First-principles data

When beta-tellurium(VI) oxide is calculated with an optimally tuned hybrid with spin-orbit coupling, the computed energy band gap is 3.5 eV. Experiment gives it a band gap of 3.1 eV (reanalysis of a published diffuse reflectance spectrum). We ran HSE06 on NiI4 (space group No. 12) and found that its computed energy band gap is 0.7 eV.